First-principles data

| formula | space group | method | result | lab value |
|---|---|---|---|---|
| MnV2O4 | P21/c | HSE | maximum absolute local magnetic moment on Mn (atomic-sphere integration) 4.29 Bohr magnetons; maximum absolute local magnetic moment on V (atomic-sphere integration) 1.49 Bohr magnetons | MnV2O4 (Fd-3m): ordered moment 4.2 μB (for Mn, roughly, at 5 K, by neutron diffraction, on a powder); MnV2O4 (tetragonal distorted spinel, I41/a): ordered moment 0.95 μB (single crystal, for V, single-crystal neutron diffraction) |
| AgIr2O6 | P-31m | HSE | maximum absolute local magnetic moment on Ir (atomic-sphere integration) 0.80 Bohr magnetons; maximum absolute local magnetic moment on O (atomic-sphere integration) 0.32 Bohr magnetons | - |
| MoO8P2Sn | C2/m | HSE | maximum absolute local magnetic moment on Mo (atomic-sphere integration) 1.08 Bohr magnetons | - |
| Cl6CsFeMn | P312 | HSE | maximum absolute local magnetic moment on Mn (atomic-sphere integration) 4.48 Bohr magnetons; maximum absolute local magnetic moment on Fe (atomic-sphere integration) 4.12 Bohr magnetons | - |
| Ba4CrNb3O12 | Im-3m | HSE | maximum absolute local magnetic moment on Cr (atomic-sphere integration) 2.42 Bohr magnetons; maximum absolute local magnetic moment on Nb (atomic-sphere integration) 0.30 Bohr magnetons | - |
| F8FeTc2 | P-1 | HSE | maximum absolute local magnetic moment on Fe (atomic-sphere integration) 3.48 Bohr magnetons; maximum absolute local magnetic moment on Tc (atomic-sphere integration) 1.16 Bohr magnetons | - |
| Li7Mn5O12 | P-1 | HSE | maximum absolute local magnetic moment on Mn (atomic-sphere integration) 3.29 Bohr magnetons | - |
| double perovskite Ca2FeWO6 | P21/c | HSE | maximum absolute local magnetic moment on Fe (atomic-sphere integration) 3.45 Bohr magnetons | - |
| Ba2FeO6Zr | Fm-3m | HSE | maximum absolute local magnetic moment on Fe (atomic-sphere integration) 3.65 Bohr magnetons | - |
| LaMoO8P2 | P-3m1 | HSE | maximum absolute local magnetic moment on Mo (atomic-sphere integration) 1.74 Bohr magnetons | - |
| F12Mg3PaRb2 | R-3m | HSE | maximum absolute local magnetic moment on Pa (atomic-sphere integration) 0.83 Bohr magnetons | - |
| Ag2Br8MnPb | P2/m | HSE | maximum absolute local magnetic moment on Mn (atomic-sphere integration) 4.51 Bohr magnetons; maximum absolute local magnetic moment on Ag (atomic-sphere integration) 0.23 Bohr magnetons; maximum absolute local magnetic moment on Br (atomic-sphere integration) 0.21 Bohr magnetons | - |
| Sr3CoTi2O9 | P-3m1 | HSE | maximum absolute local magnetic moment on Co (atomic-sphere integration) 0.99 Bohr magnetons | - |
| C4H20Cl4CoN2O4 | P-1 | HSE | maximum absolute local magnetic moment on Co (atomic-sphere integration) 2.63 Bohr magnetons | - |
| Fe2O9Sr4Tl | Fmm2 | HSE | maximum absolute local magnetic moment on Fe (atomic-sphere integration) 3.66 Bohr magnetons; maximum absolute local magnetic moment on O (atomic-sphere integration) 0.21 Bohr magnetons | - |
| CoLa4Mn3O12 | P-1 | HSE | maximum absolute local magnetic moment on Mn (atomic-sphere integration) 3.34 Bohr magnetons; maximum absolute local magnetic moment on Co (atomic-sphere integration) 2.57 Bohr magnetons | - |
| Cl6IrLiNa | P-31c | HSE | maximum absolute local magnetic moment on Ir (atomic-sphere integration) 0.60 Bohr magnetons | - |
| NaS2Yb | R-3m | HSE | maximum absolute local magnetic moment on Yb (atomic-sphere integration) 0.97 Bohr magnetons | - |
| CaMoO3 | C2/c | HSE | maximum absolute local magnetic moment on Mo (atomic-sphere integration) 1.48 Bohr magnetons | - |
| Cl2LaO2U | P4mm | HSE | maximum absolute local magnetic moment on U (atomic-sphere integration) 2.39 Bohr magnetons | - |
| CsF4Fe | P4/nmm | HSE | maximum absolute local magnetic moment on Fe (atomic-sphere integration) 4.06 Bohr magnetons; maximum absolute local magnetic moment on F (atomic-sphere integration) 0.12 Bohr magnetons | - |
| Cl9Cr2Cs3Sr | C2 | HSE | maximum absolute local magnetic moment on Cr (atomic-sphere integration) 3.46 Bohr magnetons | - |
| KBa2Ni2F9 | R3m | HSE | maximum absolute local magnetic moment on Ni (atomic-sphere integration) 1.74 Bohr magnetons | - |
| Ba2FeO5Y | P2_1/c | HSE | maximum absolute local magnetic moment on Fe (atomic-sphere integration) 3.76 Bohr magnetons; maximum absolute local magnetic moment on O (atomic-sphere integration) 0.18 Bohr magnetons | - |
| Ni2O5P | Pnma | HSE | maximum absolute local magnetic moment on Ni (atomic-sphere integration) 1.66 Bohr magnetons; maximum absolute local magnetic moment on O (atomic-sphere integration) 0.13 Bohr magnetons | - |
| C8H20Cu3N2O14P4 | P-1 | HSE | maximum absolute local magnetic moment on Cu (atomic-sphere integration) 0.77 Bohr magnetons | - |
| Ba6Ni5O15 | R32 | HSE | maximum absolute local magnetic moment on Ni (atomic-sphere integration) 1.71 Bohr magnetons | - |
| CaLaMnO6Ti | Pc | HSE | maximum absolute local magnetic moment on Mn (atomic-sphere integration) 3.27 Bohr magnetons | - |
| Rb3MnF5 | I4/mcm | HSE | maximum absolute local magnetic moment on Mn (atomic-sphere integration) 4.03 Bohr magnetons | - |
| Cu3CdTi4O12 | Im-3 | HSE | maximum absolute local magnetic moment on Cu (atomic-sphere integration) 0.73 Bohr magnetons | - |
| CoF8Na2Ni | Cmmm | HSE | maximum absolute local magnetic moment on Co (atomic-sphere integration) 3.15 Bohr magnetons; maximum absolute local magnetic moment on Ni (atomic-sphere integration) 0.88 Bohr magnetons; maximum absolute local magnetic moment on F (atomic-sphere integration) 0.16 Bohr magnetons | - |
| Fe5O12Si3 | Cc | HSE | maximum absolute local magnetic moment on Fe (atomic-sphere integration) 4.09 Bohr magnetons; maximum absolute local magnetic moment on O (atomic-sphere integration) 0.12 Bohr magnetons | - |